Computed values

Crystal & Symmetry & Case & Method & Remark & Result & measured \\
\hline
Zn5S2SeTe2 & R3m & +0.5% uniaxial strain along [1-100] & r²SCAN+SOC & - & calculated E_gap 0.5 eV & - \\
RhPtCu2Te8 & C2/m, #12 & - & r²SCAN+D3(BJ)-ATM & - & mean atomic volume 25 Å³/atom & - \\
AgB4O6F & C2, #5 & - & r2SCAN & - & conduction-band effective mass 0.70 m0 & - \\
Ca3MnCo2Ru3P6 & F222, #22 & - & SOGGA11 & - & calculated E_gap 0.0 eV & - \\
LaCoNiP2 & I-4m2, #119 & +2% biaxial strain in the (001) plane & HSE12 & doubtful: it relaxed to a cell whose proportions differ from the given one's by over 8% & calculated E_gap 0.0 eV & - \\
La2Pt3NiGa4 & P-4m2 & neutral Ga interstitial, 30-atom cell, from the pure elements & PBEsol & - & defect formation enthalpy ΔH_f 0.6 eV & - \\
CaLaZnSi3 & Fmmm, #69 & - & r2SCAN & - & Ca 3d contribution to N(E_F) in states per eV per Ca atom 0.40; La 5d contribution to N(E_F) in states per eV per La atom 0.56; La 4f contribution to N(E_F) in states per eV per La atom 0.11; Zn 3d contribution to N(E_F) in states per eV per Zn atom 0.012; Si 3p contribution to N(E_F) in states per eV per Si atom 0.16 & - \\
La2PdZn5 & Cmcm, #63 & - & r2SCAN & - & Drude plasma energy ħΩ_p 2.89 eV; Fermi-surface rms average of v_F 3.27 ×10⁵ m/s; product of resistivity and mean free path 21.6 ×10⁻¹⁶ Ω m²; minimum plasma frequency 2.29 eV; largest principal plasma frequency 3.67 eV; ρλ product along the best axis 14.3 ×10⁻¹⁶ Ω m² & - \\
Ti5MoPt4 & P4/mmm, #123 & - & r2SCAN & - & mean Bader effective charge Q_B of Ti 1.42 e; mean Bader effective charge Q_B of Mo -0.94 e; mean Bader effective charge Q_B of Pt -1.55 e & - \\
Rb4CdV5O15Cl & P4, #75 & - & HSE06 & - & calculated E_gap 3.6 eV & - \\
YbNiGe & Pnma, #62 & - & r2SCAN & - & bulk resistivity times mean free path along the axis where the product is largest 25.1 ×10⁻¹⁶ Ω m² & - \\
In0.5625Al0.4375As0.875Sb0.125/In0.8125Ga0.1875P0.6875Sb0.3125 heterostructure, coherently strained to (001)-oriented GaSb & - & - & HSE06+SOC & - & ΔE_c (In0.8125Ga0.1875P0.6875Sb0.3125 relative to In0.5625Al0.4375As0.875Sb0.125) -0.077 eV; ΔE_v (In0.5625Al0.4375As0.875Sb0.125 relative to In0.8125Ga0.1875P0.6875Sb0.3125) -0.157 eV; calculated E_g(In0.5625Al0.4375As0.875Sb0.125) 0.772 eV; calculated E_g(In0.8125Ga0.1875P0.6875Sb0.3125) 0.538 eV & - \\
Co3Pt & Cmmm, #65 & - & r2SCAN & - & width of the hyperbolic region 0.00 eV; mean imaginary part of the interband dielectric function from 800 to 2500 nm 44 & - \\
C15H13Cl3EuN3O & P-1 & - & r²SCAN+rVV10 & - & m_e* (DOS) 10 m0; effective DOS N_c (T = 300 K) 8.1e+20 per cm³; splitting between the lowest CB and the next like-spin CB 0.01 eV; energy of the opposite-spin conduction band minimum above the CBM 2.77 eV; hole mass 3.1 m0; hole DOS effective mass 3.4 m0 & - \\
PdPt14Cu & Amm2, #38 & - & r2SCAN & - & calculated band-gap energy (incl. SOC) 0.00 eV & - \\
Ti2Nb2Ni2C & I-4m2 & - & r2SCAN & - & Ti 3d orbital occupancy per atom 2.9; occupied Ti 3d band centre relative to E_F -1.96 eV; Nb 4d orbital occupancy per atom 4.2; occupied Nb 4d band centre relative to E_F -2.40 eV; Ni 3d orbital occupancy per atom 8.8; occupied Ni 3d band centre relative to E_F -2.25 eV & - \\
TaIr5Al4 & P4/mmm, #123 & - & r²SCAN+SOC & - & DOS within ~0.4 eV of E_F 0.202 states/eV per atom & - \\
Cu2MnIn & Fm-3m & - & r2SCAN & - & mean atomic volume 15 Å³/atom & volume = 15.02 Å³/atom (diffraction) \\
Eu2SiN3 & Cmce, #64 & - & r2SCAN & - & Drude plasma energy ħΩ_p 1.00 eV; Fermi-surface rms average of v_F 0.79 ×10⁵ m/s; product of resistivity and mean free path 42.4 ×10⁻¹⁶ Ω m²; minimum plasma frequency 0.70 eV; largest principal plasma frequency 1.40 eV; ρλ product along the best axis 23.2 ×10⁻¹⁶ Ω m² & - \\
Cr3Si4O12 & C2 & - & r²SCAN+U+rVV10 & - & G-modulus 81 GPa; E 205 GPa & - \\
Cu2InAlS4 & I-4, #82 & - & r²SCAN+SOC & The undoped crystal's own electrons and holes change the coefficient by 10 μV/K or more up to 10¹⁸ per cm³ at 900 K, and the second set's often at heavier doping and lower temperature too. Those values hang on the gap, and on giving electrons and holes the same relaxation time. r2SCAN usually makes a gap too narrow. HSE06 gives these bands a gap of 2.06 eV & intrinsic S_aa(900 K) -513 μV/K; intrinsic Seebeck coefficient along the c axis at 900 K -450 μV/K & - \\
rock-salt BaS & Fm-3m, #225 & Na_Ba & r²SCAN+rVV10 with HSE06 band edges & - & E(0/-) - E_VBM 0.56 eV; E_CBM - E(0/-) 2.56 eV & - \\
InGaS3 & Cmc2_1, #36 & at 600 K & r²SCAN+rVV10 & - & median speed of the phonons responsible for heat conduction along the easiest heat-flow direction 2.0 km s⁻¹; κ-weighted median phonon lifetime for transport along the most conductive direction 12 ps & - \\
SnH2F2 & P2_1, #4 & - & r²SCAN+SOC & - & valence-band spin splitting Δ_v 9 meV; energy separation of the spin-split conduction bands 14 meV; conduction-band spin-splitting coefficient α 0.24 eV Å & - \\